First-principles data

HSE gives K2Cd2STeSe [Cm] a theoretical minimum direct band gap of 2.187 eV.
r2SCAN+rVV10 with HSE06 band edges predicts that a F(Te) center in ordered ZnTe0.5Se0.5 [Cm] (Wyckoff site 2a, x = 0.43, y = 0, z = 0.8) has a (+/-) level relative to the valence band maximum of 1.34 eV and a (+/-) level's depth below the conduction band minimum of 0.76 eV.
r²SCAN gives Cs2TeI6 [Fm-3m] an a-axis length of 11.897 Å. In experiments on Cs2TeI6 (Fm-3m), a = 11.691 Å (single crystal, 293 K, single-crystal X-ray diffraction).
r2SCAN+rVV10 gives barium dissolved at low concentration in 1T'-MoTe2 (remark: it replaces Te) a heat of solution ΔH_sol at the solubility limit of 2.42 eV and a relaxation volume ΔV_rel of 7.9 Å³ per solute atom.
r²SCAN gives Ti5P6 [Cmmm] a formation energy per atom of -0.9 eV atom⁻¹.
r²SCAN predicts that the (11-20) surface plane of Na2PtC2 [P-3m1] (Na2PtC2-terminated, with Na2PtC2 beneath, from the bulk band edges) has a surface ionization potential of 4.0 eV.
r2SCAN+U gives NiGa2O4 [R3m] an oxygen 2p occupation number per atom of 5.0 and a centroid of the occupied O 2p PDOS (E_VBM = 0) of -3.53 eV.
r²SCAN predicts that NbMo6Cr [Amm2] has an elastic constant C44 of 92.8 GPa, an elastic constant C55 of 90.6 GPa and an elastic constant C66 of 159 GPa.
HSE gives the Y 3d5/2 core level of filled skutterudite YRu4P12 a binding energy below the Fermi energy of 156.33 eV.
GGA-PBEsol predicts that YPt6Sb [P4/mmm] has a softest optical mode frequency at q = 0 (negative if unstable) of 55.22 cm^-1.
r2SCAN shifted to the HSE06 gap gives Sr2MgPaS5 [Cmc2_1] a theoretical absorption onset relative to the band gap of 0.16 eV, an energy at which direct absorption first reaches 10 per micrometre of 4.51 eV, a direct absorption coefficient at 589 nm of 0.69 per μm and a theoretical maximum power conversion efficiency of a 0.5 μm thick solar cell from direct absorption of 13.9 %.
r2SCAN + SOC predicts that Na4AlV3O8 [C2/m] has a total spin magnetisation (μ₀M_spin) of 0.14 T.